When WNbMo2 in Fm-3m is calculated with MACE-MPA-0 (machine-learned potential), the longitudinal wave velocity of the polycrystalline aggregate is 6.365 km s⁻¹, the v_t (polycrystal) is 3.213 km s⁻¹ and the Debye temperature from elastic constants is 422.2 K.
We ran DFT (PBEsol) on alpha-Sn in Fd-3m (+2.25% biaxial strain in the (110) plane) and found that its longitudinal wave velocity of the polycrystalline aggregate is 3.415 km s⁻¹, its v_t (polycrystal) is 1.945 km s⁻¹ and its Debye temperature from elastic constants is 194.9 K. Measurements on unstrained Sn (I41/amd) find a longitudinal speed of sound of 3320 m/s, or 3.32 km/s (298 K, rolled) and a transverse speed of sound of 1.67 km/s (298 K). Measurements on unstrained Sn (gray, Fd-3m) find a Debye temperature of 210 K (calorimetric, low-temperature limit).
We ran DFT (PBEsol) on Nb4Fe4SbAs3 in P-43m and found that its longitudinal wave velocity of the polycrystalline aggregate is 6.270 km s⁻¹, its v_t (polycrystal) is 3.411 km s⁻¹ and its Debye temperature from elastic constants is 454.9 K.
We ran PET-OMAD-S (machine-learned potential) on WMo2Ru in Fm-3m and found that its longitudinal wave velocity of the polycrystalline aggregate is 5.420 km s⁻¹, its v_t (polycrystal) is 2.475 km s⁻¹ and its Debye temperature from elastic constants is 336.4 K.
When rock-salt SrS in Fm-3m (at 2 GPa) is calculated with PET-OMAD-S (machine-learned potential), the longitudinal wave velocity of the polycrystalline aggregate is 5.250 km s⁻¹, the v_t (polycrystal) is 2.981 km s⁻¹ and the Debye temperature from elastic constants is 334.5 K.
When Al2NP in Pmc2_1 is calculated with DFT (PBEsol), the longitudinal wave velocity of the polycrystalline aggregate is 8.738 km s⁻¹, the v_t (polycrystal) is 4.782 km s⁻¹ and the Debye temperature from elastic constants is 647.8 K.
When AgAl3 in Pm-3m is calculated with PET-OMAD-S (machine-learned potential), the longitudinal wave velocity of the polycrystalline aggregate is 5.308 km s⁻¹, the v_t (polycrystal) is 2.629 km s⁻¹ and the Debye temperature from elastic constants is 346.2 K.
When Na2O in Fm-3m is calculated with PET-OMAD-S (machine-learned potential), the longitudinal wave velocity of the polycrystalline aggregate is 6.061 km s⁻¹, the v_t (polycrystal) is 3.512 km s⁻¹ and the Debye temperature from elastic constants is 479.4 K.
We ran DFT (PBEsol) on Co3RuAl4 in Im-3m and found that its longitudinal wave velocity of the polycrystalline aggregate is 7.452 km s⁻¹, its v_t (polycrystal) is 4.415 km s⁻¹ and its Debye temperature from elastic constants is 639.4 K.
When cubic CdTe (+0.8% uniaxial strain along [110]) is calculated with DFT (PBEsol), the longitudinal wave velocity of the polycrystalline aggregate is 3.205 km s⁻¹, the v_t (polycrystal) is 1.556 km s⁻¹ and the Debye temperature from elastic constants is 160.2 K. In the lab, unstrained CdTe (zincblende, F-43m) shows a longitudinal speed of sound of 3.4 km/s (300 K), a transverse speed of sound of 1.7 km/s (300 K) and a Debye temperature of 160 K (calorimetric, low-temperature limit).
When half-Heusler HfPtGe in F-43m is calculated with MACE-MPA-0 (machine-learned potential), the longitudinal wave velocity of the polycrystalline aggregate is 4.301 km s⁻¹, the v_t (polycrystal) is 2.038 km s⁻¹ and the Debye temperature from elastic constants is 253.4 K.
When KTaSe3 in Pm-3m is calculated with PET-MAD-S 1.6 (machine-learned potential), the longitudinal wave velocity of the polycrystalline aggregate is 4.556 km s⁻¹, the v_t (polycrystal) is 2.495 km s⁻¹ and the Debye temperature from elastic constants is 278.8 K.
When α-GeTe in R3m (-0.8% biaxial strain in the (0001) plane) is calculated with DFT (PBEsol), the longitudinal wave velocity of the polycrystalline aggregate is 3.791 km s⁻¹, the v_t (polycrystal) is 2.336 km s⁻¹ and the Debye temperature from elastic constants is 259.1 K. When unstrained GeTe (R3m) is measured, the longitudinal speed of sound is 3.3 km/s (polycrystal, resonant ultrasound spectroscopy), the transverse speed of sound is 1.8 km/s (polycrystal, resonant ultrasound spectroscopy) and the Debye temperature is 166 K (calorimetric, low-temperature limit).
When NaCl-type BaS (-0.8% biaxial strain in the (110) plane) is calculated with DFT (PBEsol), the longitudinal wave velocity of the polycrystalline aggregate is 4.354 km s⁻¹, the v_t (polycrystal) is 2.457 km s⁻¹ and the Debye temperature from elastic constants is 257.5 K.
When ordered Al0.75Ga0.25P in P-43m is calculated with PET-OMAD-S (machine-learned potential), the longitudinal wave velocity of the polycrystalline aggregate is 7.061 km s⁻¹, the v_t (polycrystal) is 3.935 km s⁻¹ and the Debye temperature from elastic constants is 477.5 K.
When ordered Hf0.25Ti0.75C in Pm-3m is calculated with DFT (PBEsol), the longitudinal wave velocity of the polycrystalline aggregate is 8.341 km s⁻¹, the v_t (polycrystal) is 5.048 km s⁻¹ and the Debye temperature from elastic constants is 757.2 K.
We ran DFT (PBEsol) on 2H-SiC (+0.8% biaxial strain in the (11-20) plane) and found that its longitudinal wave velocity of the polycrystalline aggregate is 11.96 km s⁻¹, its v_t (polycrystal) is 7.579 km s⁻¹ and its Debye temperature from elastic constants is 1134 K. In the lab, unstrained SiC (phase not stated) shows a longitudinal speed of sound of 12000 m/s (ceramic, sintered, typical value), a transverse speed of sound of 7.5 km/s (ceramic, 298 K, hot-pressed) and a Debye temperature of 1200 K (298 K).
We ran DFT (PBEsol) on Y3Mg2Tl in P-3m1 and found that its longitudinal wave velocity of the polycrystalline aggregate is 4.032 km s⁻¹, its v_t (polycrystal) is 2.265 km s⁻¹ and its Debye temperature from elastic constants is 252.9 K.
We ran DFT (PBEsol) on ordered Rb0.25Na0.75Br in Pm-3m and found that its longitudinal wave velocity of the polycrystalline aggregate is 3.151 km s⁻¹, its v_t (polycrystal) is 1.746 km s⁻¹ and its Debye temperature from elastic constants is 185.0 K.
We ran DFT (PBEsol) on antifluorite K2Te (-1% biaxial strain in the (001) plane) and found that its longitudinal wave velocity of the polycrystalline aggregate is 3.085 km s⁻¹, its v_t (polycrystal) is 1.630 km s⁻¹ and its Debye temperature from elastic constants is 154.3 K.
When BeZnS2 in P3m1 (-2% uniaxial strain along [0001]) is calculated with DFT (PBEsol), the longitudinal wave velocity of the polycrystalline aggregate is 6.526 km s⁻¹, the v_t (polycrystal) is 3.542 km s⁻¹ and the Debye temperature from elastic constants is 462.4 K.
We ran PET-OMAD-S (machine-learned potential) on L21 HfNi2Al and found that its longitudinal wave velocity of the polycrystalline aggregate is 4.759 km s⁻¹, its v_t (polycrystal) is 2.200 km s⁻¹ and its Debye temperature from elastic constants is 308.6 K. As measured, it has a Debye temperature of 287 K (calorimetric, low-temperature specific heat).
We ran PET-OMat-S (machine-learned potential) on Si3NbN4 in Pm-3m and found that its longitudinal wave velocity of the polycrystalline aggregate is 7.276 km s⁻¹, its v_t (polycrystal) is 3.559 km s⁻¹ and its Debye temperature from elastic constants is 549.0 K.
When cubic GaP is calculated with DFT (PBEsol), the longitudinal wave velocity of the polycrystalline aggregate is 6.130 km s⁻¹, the v_t (polycrystal) is 3.587 km s⁻¹ and the Debye temperature from elastic constants is 435.6 K. Experiment gives it a longitudinal speed of sound of 6.32 km/s (298 K), a transverse speed of sound of 3.75 km/s and a Debye temperature of 450 K (zincblende, 0 K).